Within r²SCAN, SrMg$_2$Ag$_4$Al in R$\bar{3}$m is found to have a bulk modulus of 51 GPa.
Co$_2$TaGa in Fm$\bar{3}$m was studied in r²SCAN, where its bulk modulus equals 219 GPa.
Ga$_3$Al$_4$P$_6$Bi in R3m was studied in PET-MAD-S 1.6 (machine-learned potential), where its bulk modulus equals 73 GPa.
FeNb$_4$S$_8$ in P6$_3$/mmc was studied in r²SCAN, where its bulk modulus equals 81 GPa.
CaCuIn5 in P4/mmm was studied in r²SCAN, where its bulk modulus equals 52 GPa.
Pt$_3$Se$_4$ in R$\bar{3}$m was studied in r2SCAN+D4, where its bulk modulus equals 64 GPa.
Within r²SCAN, Gd$_8$Sn$_3$O$_8$ in C2/m is found to have a bulk modulus of 91 GPa.
BaAuP in Cmcm was studied in r2SCAN+rVV10, where its bulk modulus equals 43 GPa.
Within r²SCAN, Ta$_4$ReSi$_3$ in I4/mcm is found to have a bulk modulus of 246 GPa.
La$_{12}$MgNi$_6$ in Im$\bar{3}$ was studied in r²SCAN, where its bulk modulus equals 37 GPa.
Within r²SCAN, LiEu3SiO4Cl3 in Pmna is found to have a bulk modulus of 49 GPa.
Within r²SCAN, Ni$_8$SiB$_2$ in C2/m is found to have a bulk modulus of 238 GPa.
Within HSE, ordered ZrTa$_{0.5}$Nb$_{0.5}$Ge in P$\bar{4}$m2 is found to have a bulk modulus of 163 GPa.
CdSe in P63/mmc was studied in optB88-vdW, where its bulk modulus equals 62 GPa. In experiments on CdSe (P63mc), the bulk modulus is 54 GPa (polycrystal, 298 K).
SbSeCl in P3m1 was studied in r2SCAN+D4, where its bulk modulus equals 23 GPa.
K$_4$NaNp$_3$O$_{12}$ in Im$\bar{3}$m was studied in r²SCAN, where its bulk modulus equals 82 GPa.
La$_2$Ga$_2$Te in R$\bar{3}$m was studied in r2SCAN+rVV10, where its bulk modulus equals 64 GPa.
Within HISS, YLuCo$_4$Ge$_4$ in Cmmm is found to have a bulk modulus of 152 GPa.
Within r2SCAN+rVV10, Tl$_2$BiInBr$_6$ in R3 is found to have a bulk modulus of 11 GPa.
Ga$_4$SnAs$_2$Se in I$\bar{4}$2m was studied in r2SCAN+rVV10, where its bulk modulus equals 62 GPa.
Within r²SCAN, Li$_6$Sr$_3$Nb$_2$O$_{11}$ in Pmma is found to have a bulk modulus of 101 GPa.
Within r²SCAN, Na in Im-3m is found to have a bulk modulus of 8 GPa. As measured, it has a bulk modulus of 6.6 GPa (isothermal).
Within r2SCAN+rVV10, chalcopyrite ZGP is found to have a bulk modulus of 87 GPa. In the lab, it shows a bulk modulus of 79 GPa (energy-dispersive x-ray diffraction in a diamond anvil cell).
Within PET-OMAD-S (machine-learned potential), YVN$_2$ in R$\bar{3}$m is found to have a bulk modulus of 230 GPa.